DFT results

A (111)-oriented surface of gallium silicide (GaSi64) [P-43m] (terminated by Ga over 16 Si) was studied in r²SCAN, where its work function equals 4.63 eV. Within DFT-LDA, a (010)-oriented surface of beryllium zinc sulfide (BeZnS2) [Pmc21] (18.8 Å film) (remark: doubtful: it includes the strain energy of another functional's geometry) is found to have a surface energy of 0.68 J/m². the Ca-Pt-Ag compound Ca2Pt2Ag [Immm] was studied in r²SCAN, where its elastic constant (C44) equals 23.2 GPa, its elastic constant (C55) equals 26.1 GPa and its elastic constant (C66) equals 39.1 GPa. Within r²SCAN, the (010) Sc3CS2 surface [Immm] (terminated by Sc3CS2 over Sc3CS2) is found to have a tensile surface stress averaged over directions of 2.2 N/m. Within r2SCAN+rVV10, Rb3SeF [Pm-3m] is found to have an electrons per atom (filled shells, Rb 4p) of 6.0, a band centre from the valence band top (filled shells, Rb 4p) of -11.07 eV, an electrons per atom (filled shells, Se 4p) of 5.4, a band centre from the valence band top (filled shells, Se 4p) of -0.40 eV, an electrons per atom (filled shells, F 2p) of 5.9 and a band centre from the valence band top (filled shells, F 2p) of -4.33 eV. beryllium telluride (BeTe) [F-43m] was studied in HSE06 with spin-orbit coupling, where its computed band gap equals 2.37 eV. In the lab, it shows a band gap of 2.8 eV (indirect). amorphous zirconium hafnium barium oxide (Hf/(Zr+Hf+Ba) = 0.38, Ba/(Zr+Hf+Ba) = 0.08) was studied in r2SCAN+rVV10 (remark: a learned potential made the glass; this method failed its lab check; its conductivities tend to be low), where its Allen-Feldman thermal conductivity at 300 K equals 0.843 W/(m K) and its thermal diffusivity at 300 K equals 0.347 mm²/s. Within r2SCAN50, delafossite copper(I) gallium oxide (+1% biaxial strain in the (10-10) plane) is found to have a computed smallest direct gap of 7.520 eV. As measured, unstrained CuGaO2 (Pna21) has a band gap of 1.47 eV (powder, diffuse reflectance absorption edge). Within rSCAN, the Rh-Co compound RhCo7 [Fm-3m] (on the lattice of RhCu7) is found to have a net magnetic moment of 1.78 μB per atom. Within r2SCAN+rVV10, CuF2·2H2O [C2/m] is found to have an energy above hull of 0.0 meV/atom, a cohesive energy of 3.68 eV/atom and a density of 3.15 g/cm³. Measurements on it find a density of 2.93 g/cm³ (298 K, direct density measurement). the cubic GaP (110)/tetragonal SrHCl (001) interface was studied in r2SCAN+rVV10 with HSE06 band edges, where its valence offset (film less substrate) equals 1.36 eV and its conduction offset (film less substrate) equals -1.47 eV. Within r2SCAN+rVV10, cesium cerium sulfide (CsCe2S4) [Pnma] is found to have a nearest neighbours (Ce–S) of 2.74 Å and a nearest neighbours (Cs–S) of 3.45 Å. ThTl3 [Pm-3m] was studied in isotropic Eliashberg theory in PBEsol, where its superconducting temperature by isotropic Eliashberg theory equals 0.2 K. In experiments on ThTl3 (Pm-3m), the superconducting temperature is 0.87 K. A La dopant on a Zr site neighboring an O vacancy defect (La_Zr–Vac_O) in monoclinic zirconium(IV) oxide was studied in r²SCAN, where its lowest energy found relative to the nearest pair (charge +1, 3.61 Å apart) equals 0.64 eV, its lowest energy found relative to the nearest pair (charge +1, 3.75 Å apart) equals 0.92 eV, its lowest energy found relative to the nearest pair (charge +1, 3.96 Å apart) equals 0.75 eV, its lowest energy found relative to the nearest pair (charge +1, 4.31 Å apart) equals 0.90 eV, its lowest energy found relative to the nearest pair (charge +1, 4.57 Å apart) equals 0.84 eV and its lowest energy found relative to the nearest pair (charge +1, 4.81 Å apart) equals 0.77 eV. gallium aluminum phosphide (Ga3AlP4) [P-43m] was studied in r²SCAN, where its isochoric specific heat at 298 K equals 0.475 J/(g K). Within GGA-PBEsol, titanium gallium nitride (Ti4GaN2) [Cmcm] is found to have a density of states within about 0.4 eV of the Fermi level of 0.457 states/eV per atom. Y2ScIn3 [P4/mmm] was studied in r²SCAN, where its elastic constant (C11) equals 73.2 GPa, its elastic constant (C12) equals 59.6 GPa, its elastic constant (C13) equals 57.4 GPa, its elastic constant (C33) equals 80.2 GPa, its elastic constant (C44) equals 52.4 GPa and its elastic constant (C66) equals 50.6 GPa. Within LDA (VWN), Mg4CuGa [I422] (+3% biaxial strain in the (100) plane) is found to have a density of states within about 0.2 eV of the Fermi level of 0.359 states/eV per atom. CsCl-type LuPd [Pm-3m] was studied in B3LYP, where its volume equals 21.1 Å³ per atom. Measurements on it find a volume of 19.91 Å³/atom (diffraction). Ag2Al2SeS3 [C2] was studied in HSE, where its computed least direct gap equals 2.90 eV, its computed band gap with spin-orbit coupling equals 2.88 eV, its density equals 4.16 g/cm³ and its energy above competing phases equals 4 meV/atom. Within r2SCAN+rVV10, thallium tin iodide (Tl2Sn3I8) [C2/m] is found to have a mean Bader charge (Tl) of 0.62 e, a mean Bader charge (Sn) of 0.98 e and a mean Bader charge (I) of -0.52 e. MgVSiO4 [Imma] was studied in r2SCAN+U, where its shear modulus equals 102 GPa and its Young's modulus equals 258 GPa. Within DD-RSH-CAM, Ta on Li's site in Li5TaO5 [C2/m] (site 4i at 0.29 0 0.15) (remark: further charges may be stable) is found to have a transition level above valence band (+4/+3) of 4.51 eV, a transition level below conduction band (+4/+3) of 2.79 eV, a transition level above valence band (+3/+2) of 5.17 eV, a transition level below conduction band (+3/+2) of 2.13 eV, a transition level above valence band (+2/0) of 5.56 eV and a transition level below conduction band (+2/0) of 1.74 eV. Within r²SCAN, Y2Cu4Ga3Ge [P-4m2] is found to have an interband ε2 (3 eV) of 10 and an interband ε2 (5 eV) of 8.7.